Ti6NiS2 [P-62m] by DFT (r2SCAN) -> nickel electric field gradient (Vzz) 3.59 ×10²¹ V/m², Ni quadrupolar asymmetry parameter ηQ 0.00, modulus of the nickel nuclear quadrupole coupling e²Qq/h 14.0 MHz, max. NQR freq. (Ni) 7.02 MHz, sulfur electric field gradient (Vzz) -1.35 ×10²¹ V/m², S quadrupolar asymmetry parameter ηQ 0.00
orthorhombic AlMo5NbPt [Pmm2, No. 25] by PET-MAD-S 1.6 (machine-learned potential) -> lowest zone-center optical phonon frequency (negative if imaginary) 116.2 cm-1
monoclinic C4H7N3Se2 [P21/c, No. 14] by rVV10 -> lowest zone-center optical phonon frequency (negative if imaginary) 17.09 cm-1
trigonal S4Se2TiV2 [P-3m1, No. 164], in the unit cell of TiSn2S4Se2 by rVV10 -> lowest zone-center optical phonon frequency (negative if imaginary) -98.83 cm-1
tetragonal Ca2GaP3Pt7 [I-4m2, No. 119] by DFT (r2SCAN) -> number of 3p electrons per phosphorus atom in filled states 3.9, occupied P 3p band center relative to the Fermi level -5.02 eV
SrBi(BO3)2 [C2/c] by hybrid DFT (HSE06) -> calculated Eg^SOC 0.00 eV
trigonal HfSe10Sn4 [P-3m1, No. 164], -4.5% uniaxial deformation along [1-100] by HSE06+D3 -> a 3.682 Å, lattice parameter c 32.06 Å, D_calc 6.189 g cm⁻³, average nearest-neighbour interatomic distance 2.640 Å, shortest Hf–X distance (X in the first shell) 2.633 Å, distance from Hf to its farthest first-shell neighbor 2.675 Å
monoclinic La2O7Zr2 [P21, No. 4] by DFT (r2SCAN) -> mean Zr-site bond distance (CN = 6) 2.109 Å
sphalerite (SZn), C on the S site by hybrid DFT (HSE06) -> zero-phonon transition energy for hole capture by the q = -2 defect 2.03 eV, relaxation energy for hole capture in charge state -2 0.49 eV, ⟨ħω⟩ (h⁺ capture, initial q = -2) 37 meV, lower bound on the Huang–Rhys factor S for hole capture in charge state -2 13.2, classical activation barrier to radiationless hole capture at a centre of charge -2 1.23 eV, Eem (radiative h⁺ capture, initial charge -2) 1.55 eV
Fr3UBr6 [P21/c] by r²SCAN+U -> nearest-neighbour bond length d(U–Br) 2.92 Å, nearest-neighbour bond length d(Fr–Br) 3.61 Å
hexagonal Co2Si [P-62m, No. 189] by AM05 -> magnetization M 0.50 Bohr magnetons per atom
tetragonal HfN2Sr [I-42d, No. 122] by DFT (r2SCAN) -> modulus of the hafnium nuclear quadrupole coupling e²Qq/h 1525 MHz, max. NQR freq. (Hf) 327 MHz, nitrogen electric field gradient (Vzz) 2.30 ×10²¹ V/m², N quadrupolar asymmetry parameter ηQ 0.83, modulus of the nitrogen nuclear quadrupole coupling e²Qq/h 1.14 MHz, max. NQR freq. (N) 1.09 MHz
K2Tl2OsO6 [C2/m] by r²SCAN shifted to the HSE06 gap -> calculated absorption onset energy minus bandgap 0.12 eV, absorption threshold for vertical transitions at α = 10 μm⁻¹ 1.10 eV, ideal PCE at 0.5 μm absorber thickness (direct transitions only) 26.4 %
rhombohedral Ce3K4PuS8 [R-3m, No. 166] by r²SCAN+rVV10 shifted to the HSE06 gap -> calculated absorption onset energy minus bandgap 0.05 eV, absorption threshold for vertical transitions at α = 10 μm⁻¹ 4.40 eV, absorption coefficient at 589 nm from direct transitions 0.00 per μm, ideal PCE at 0.5 μm absorber thickness (direct transitions only) 7.2 %
orthorhombic Cu4Fe2O15Sr4Y2 [Fmmm, No. 69] by r²SCAN+U -> largest spin magnetic moment in an atom-centered sphere 3.14 μB, energy of the lowest competing magnetic order relative to the lowest altermagnetic order -6.2 meV per magnetic atom
rhombohedral Cd2HgSe4Zn [R3m, No. 160] by DFT (r2SCAN) -> D_calc 6.105 g cm⁻³, average nearest-neighbour interatomic distance 2.582 Å, a 4.252 Å, lattice parameter c 42.04 Å, mean Se-site bond distance (CN = 4) 2.614 Å
LaAl3(BO3)4 [R32], electrons by r²SCAN+SOC (remark: The electrons are so heavy that they may hop rather than move in bands, which the calculation assumes) -> thermopower S with 1e+18 carriers/cm³ at 600 K -785 uV/K, thermopower S with 1e+19 carriers/cm³ at 600 K -586 uV/K, thermopower S with 1e+20 carriers/cm³ at 600 K -388 uV/K, thermopower S with 1e+21 carriers/cm³ at 600 K -188 uV/K
rhombohedral Hf2Mo3Pt [R-3m, No. 166] by hybrid DFT (HSE06) -> cell volume per atom 17.5 Å³ per atom
triclinic C16H11N3 [P-1, No. 2] by r²SCAN+rVV10 shifted to the HSE06 gap -> refractive index n (λ → ∞) 1.98, high-frequency dielectric constant ε∞ 3.92, real refractive index (589 nm) 2.15, Δn (long-wavelength limit) 0.658, birefringence (λ = 589 nm) 0.848, absorption threshold for vertical transitions at α = 1 μm⁻¹ 2.55 eV
monoclinic HI3Rb [C2/m, No. 12] by r²SCAN+rVV10 -> nearest-neighbour bond length d(H–I) 1.69 Å, I–I nearest-neighbor distance 2.84 Å, nearest-neighbour bond length d(Rb–I) 3.63 Å
monoclinic Bi2O2Se [C2/c, No. 15] by r²SCAN and r²SCAN+rVV10 -> static dielectric constant 56.5 [measured: Bi2O2Se (I4/mmm): static permittivity 150 (along c)]
monoclinic Cu8Fe2O21P4 [C2/m, No. 12] by r²SCAN+U -> cell volume per atom 11.9 Å³ per atom
monoclinic Ga8IrPd2 [C2/m, No. 12] by DFT (r2SCAN) -> N(EF) 0.31 per eV per atom
monoclinic CdHfNa2O4 [P2/m, No. 10] by r²SCAN shifted to the HSE06 gap -> refractive index n (λ → ∞) 1.89, high-frequency dielectric constant ε∞ 3.56, real refractive index (589 nm) 1.92, Δn (long-wavelength limit) 0.111, birefringence (λ = 589 nm) 0.123, Abbe number 34
tetragonal B2CRh2Th [I4/mmm, No. 139] by DFT (r2SCAN) -> boron electric field gradient (Vzz) -1.30 ×10²¹ V/m², B quadrupolar asymmetry parameter ηQ 0.00, modulus of the boron nuclear quadrupole coupling e²Qq/h 1.27 MHz, max. NQR freq. (B) 0.636 MHz, carbon electric field gradient (Vzz) -1.79 ×10²¹ V/m², C quadrupolar asymmetry parameter ηQ 0.00
orthorhombic O4SiSr2 [Fddd, No. 70] by DFT (r2SCAN) -> D_calc 4.200 g cm⁻³, average nearest-neighbour interatomic distance 1.882 Å, a 6.404 Å, b lattice parameter 10.19 Å, lattice parameter c 12.96 Å, average distance d_avg from Si to the 4 nearest atoms 1.645 Å [measured: O4SiSr2 (orthorhombic, Pnma): density 4.5 g/cm³ (298 K)]
orthorhombic C2ErNi [Amm2, No. 38] by DFT (r2SCAN) -> N(EF) 0.24 per eV per atom
cubic Hg4N12P6S [I-43m, No. 217] by evGW0@r²SCAN -> calculated minimum direct band gap 3.539 eV
tetragonal Rh5Sb5Ta4 [I-4, No. 82], 600 K by DFT (r2SCAN) -> lattice contribution to the thermal conductivity along a within one grain of size 100 nm 3.5 W/(m K), grain-interior phonon thermal conductivity parallel to b at 100 nm grain size 3.5 W/(m K), c-axis lattice thermal conductivity of a single 100 nm grain 3.6 W/(m K)
hexagonal CdSiY [P-62m, No. 189] by DFT (PBEsol) -> D_calc 6.133 g cm⁻³, average nearest-neighbour interatomic distance 2.790 Å, a 7.195 Å, lattice parameter c 4.156 Å, mean Cd-site bond distance (CN = 12) 3.074 Å
petedunnite (CaO6Si2Zn) [C2/c, No. 15], vacant Zn site, at the chemical potential limit most favorable to the defect by r²SCAN with HSE06 band edges (remark: further charges may be stable) -> defect formation energy E^f for a mid-gap Fermi level 1.81 eV
triclinic AgF8Mn3 [P-1, No. 2] by r²SCAN+U -> largest atomic magnetic moment 4.17 μB, magnetization 0.00 T, energy gain of the FM state over the most stable alternative spin configuration -10 meV per magnetic atom